Measured properties

Researchers measured PrGaO3 (Pnma) and found that its static permittivity is 24. Researchers measured CaMg(SiO3)2 (C2/c, along b) and found that its static permittivity is 7.31. Researchers measured CsI (Pm-3m, 4.2 K) and found that its static permittivity is 6.32.